GGA-PBEsol predicts that ZrHfC2 in P4/mmm has a basal-plane resistivity due to electron-phonon scattering at 300 K of 15.79 μΩ·cm, a c-axis electron-phonon resistivity at 300 K of 15.64 μΩ·cm, a λ_e-ph of 0.175 and a conduction-electron mean free path at 300 K of 22.45 nm.
GGA-PBEsol gives Ru₂Al₃ in I4/mmm, tetragonal a basal-plane resistivity due to electron-phonon scattering at 300 K of 6.739 μΩ·cm, a c-axis electron-phonon resistivity at 300 K of 22.51 μΩ·cm, a λ_e-ph of 0.165 and a conduction-electron mean free path at 300 K of 21.36 nm.
GGA-PBEsol gives α-Ta2C in P-3m1 a basal-plane resistivity due to electron-phonon scattering at 300 K of 15.96 μΩ·cm, a c-axis electron-phonon resistivity at 300 K of 12.96 μΩ·cm, a λ_e-ph of 0.180 and a conduction-electron mean free path at 300 K of 17.78 nm. When it is measured, the resistivity is 49 μΩ cm (293 K).
GGA-PBEsol gives AgAu in P3m1, trigonal a basal-plane resistivity due to electron-phonon scattering at 300 K of 2.281 μΩ·cm, a c-axis electron-phonon resistivity at 300 K of 3.481 μΩ·cm, a λ_e-ph of 0.168 and a conduction-electron mean free path at 300 K of 36.28 nm.
GGA-PBEsol gives CaAl2Ge2 in P-3m1 (remark: doubtful) a basal-plane resistivity due to electron-phonon scattering at 300 K of 44.75 μΩ·cm, a c-axis electron-phonon resistivity at 300 K of 91.85 μΩ·cm, a λ_e-ph of 0.195 and a conduction-electron mean free path at 300 K of 14.62 nm.
r²SCAN gives L10 NiCu a basal-plane resistivity due to electron-phonon scattering at 300 K of 3.937 μΩ·cm, a c-axis electron-phonon resistivity at 300 K of 4.194 μΩ·cm, a λ_e-ph of 0.138 and a conduction-electron mean free path at 300 K of 19.26 nm.
GGA-PBEsol predicts that TiB2 in P6/mmm (on the lattice of MgB2) has a basal-plane resistivity due to electron-phonon scattering at 300 K of 9.084 μΩ·cm, a c-axis electron-phonon resistivity at 300 K of 10.83 μΩ·cm, a λ_e-ph of 0.124 and a conduction-electron mean free path at 300 K of 26.93 nm. Measurements on unstrained TiB2 (P6/mmm) find a resistivity of 6.6 μΩ cm (single crystal, 298 K, four-point ac impedance) and a resistivity of 6.5 μΩ cm (single crystal, along c, 293 K).
r²SCAN predicts that NbSiAs in P4/nmm, tetragonal (remark: doubtful: the k-mesh, or the interpolation on it, may be too coarse) has a basal-plane resistivity due to electron-phonon scattering at 300 K of 36.48 μΩ·cm, a c-axis electron-phonon resistivity at 300 K of 52.83 μΩ·cm, a λ_e-ph of 0.155 and a conduction-electron mean free path at 300 K of 13.92 nm. Experiment gives it a resistivity of 410 μΩ cm (300 K).
GGA-PBEsol gives TaVN in P3m1, trigonal (fixed TaNbN cell) a basal-plane resistivity due to electron-phonon scattering at 300 K of 22.36 μΩ·cm, a c-axis electron-phonon resistivity at 300 K of 20.63 μΩ·cm, a λ_e-ph of 0.389 and a conduction-electron mean free path at 300 K of 5.596 nm.
GGA-PBEsol predicts that D022-TiGa₃ in I4/mmm, tetragonal ((001) in-plane biaxial strain of +0.5%) has a basal-plane resistivity due to electron-phonon scattering at 300 K of 12.01 μΩ·cm, a c-axis electron-phonon resistivity at 300 K of 13.11 μΩ·cm, a λ_e-ph of 0.218 and a conduction-electron mean free path at 300 K of 12.19 nm.
GGA-PBEsol gives LaRhSi₃ in I4mm, tetragonal a basal-plane resistivity due to electron-phonon scattering at 300 K of 26.86 μΩ·cm, a c-axis electron-phonon resistivity at 300 K of 31.70 μΩ·cm, a λ_e-ph of 0.461 and a conduction-electron mean free path at 300 K of 6.760 nm. Experimentally, it has an electron–phonon coupling constant of 0.5 (BaNiSn3 type, by McMillan's formula).
GGA-PBEsol gives ε-Ti₂N in P4₂/mnm, tetragonal a basal-plane resistivity due to electron-phonon scattering at 300 K of 32.35 μΩ·cm, a c-axis electron-phonon resistivity at 300 K of 12.39 μΩ·cm, a λ_e-ph of 0.318 and a conduction-electron mean free path at 300 K of 6.355 nm.
r²SCAN predicts that CaIn₂ in P6₃/mmc, hexagonal (remark: doubtful) has a basal-plane resistivity due to electron-phonon scattering at 300 K of 25.74 μΩ·cm, a c-axis electron-phonon resistivity at 300 K of 56.47 μΩ·cm, a λ_e-ph of 0.105 and a conduction-electron mean free path at 300 K of 30.39 nm.
r²SCAN gives hexagonal close-packed Os (6 GPa) a basal-plane resistivity due to electron-phonon scattering at 300 K of 7.965 μΩ·cm, a c-axis electron-phonon resistivity at 300 K of 5.307 μΩ·cm, a λ_e-ph of 0.421 and a conduction-electron mean free path at 300 K of 8.802 nm. In the lab, Os (P63/mmc) at ambient pressure shows a resistivity of 8.1 μΩ cm (polycrystal, 273 K, handbook value) and an electron–phonon coupling constant of 0.39 (empirical, from tunnelling, Tc and specific heat). In the lab, Os (hexagonal close packed, P63/mmc) at ambient pressure shows a resistivity of 9.5 μΩ cm (293 K).
GGA-PBEsol predicts that hcp Mg in P6₃/mmc, hexagonal has a basal-plane resistivity due to electron-phonon scattering at 300 K of 4.011 μΩ·cm, a c-axis electron-phonon resistivity at 300 K of 3.425 μΩ·cm, a λ_e-ph of 0.239 and a conduction-electron mean free path at 300 K of 26.31 nm. When it is measured, the resistivity is 4.53 μΩ cm (hcp, single crystal, in the basal plane), the resistivity is 3.94 μΩ cm (single crystal, along c, 300 K) and the electron–phonon coupling constant is 0.29 (hcp, tunnelling, proximity tunnel effect).
GGA-PBEsol predicts that MoWC₂ in P3̄m1, trigonal has a basal-plane resistivity due to electron-phonon scattering at 300 K of 24.45 μΩ·cm, a c-axis electron-phonon resistivity at 300 K of 23.82 μΩ·cm, a λ_e-ph of 0.432 and a conduction-electron mean free path at 300 K of 6.523 nm.
GGA-PBEsol gives NbRu₂Ir in P4/mmm, tetragonal a basal-plane resistivity due to electron-phonon scattering at 300 K of 10.54 μΩ·cm, a c-axis electron-phonon resistivity at 300 K of 10.06 μΩ·cm, a λ_e-ph of 0.554 and a conduction-electron mean free path at 300 K of 7.110 nm.
GGA-PBEsol predicts that 4H-Ag in P6₃/mmc, hexagonal has a basal-plane resistivity due to electron-phonon scattering at 300 K of 1.828 μΩ·cm, a c-axis electron-phonon resistivity at 300 K of 1.790 μΩ·cm, a λ_e-ph of 0.130 and a conduction-electron mean free path at 300 K of 48.30 nm. In the lab, Ag (Fm-3m) shows an electron–phonon coupling constant of 0.11 (tunnelling). In the lab, Ag (fcc, Fm-3m) shows a resistivity of 1.6 μΩ cm (293 K).
GGA-PBEsol gives ZrNbC₂ in P4/nmm, tetragonal (superlattice period 2 + 2) a basal-plane resistivity due to electron-phonon scattering at 300 K of 38.36 μΩ·cm, a c-axis electron-phonon resistivity at 300 K of 24.88 μΩ·cm, a λ_e-ph of 0.766 and a conduction-electron mean free path at 300 K of 3.787 nm. Experimentally, Zr0.5Nb0.5C (alloy, Fm-3m) has a resistivity of 68 μΩ cm (before irradiation).
r²SCAN predicts that WMoN in R3m, rhombohedral has a basal-plane resistivity due to electron-phonon scattering at 300 K of 31.10 μΩ·cm, a c-axis electron-phonon resistivity at 300 K of 46.03 μΩ·cm, a λ_e-ph of 0.668 and a conduction-electron mean free path at 300 K of 3.503 nm.
r²SCAN predicts that Y₂C in R3̄m, rhombohedral has a basal-plane resistivity due to electron-phonon scattering at 300 K of 45.39 μΩ·cm, a c-axis electron-phonon resistivity at 300 K of 160.7 μΩ·cm, a λ_e-ph of 0.278 and a conduction-electron mean free path at 300 K of 4.100 nm. Measurements on it find a resistivity of 446 μΩ cm (293 K).
r²SCAN gives Be in P63/mmc (at 10 GPa) (remark: doubtful) a basal-plane resistivity due to electron-phonon scattering at 300 K of 2.299 μΩ·cm. Experimentally, Be (P63/mmc) at ambient pressure has a resistivity of 3.12 μΩ cm (in the basal plane, 298 K).
GGA-PBEsol predicts that MAX-phase Nb₂GaC has a basal-plane resistivity due to electron-phonon scattering at 300 K of 16.91 μΩ·cm, a c-axis electron-phonon resistivity at 300 K of 42.63 μΩ·cm, a λ_e-ph of 0.389 and a conduction-electron mean free path at 300 K of 6.745 nm.
GGA-PBEsol gives NiAs-type PtSn ((0001) biaxial strain, ε_∥ = -3.6%, ε_⊥ = 0) a basal-plane resistivity due to electron-phonon scattering at 300 K of 6.394 μΩ·cm, a c-axis electron-phonon resistivity at 300 K of 12.63 μΩ·cm, a λ_e-ph of 0.356 and a conduction-electron mean free path at 300 K of 13.97 nm.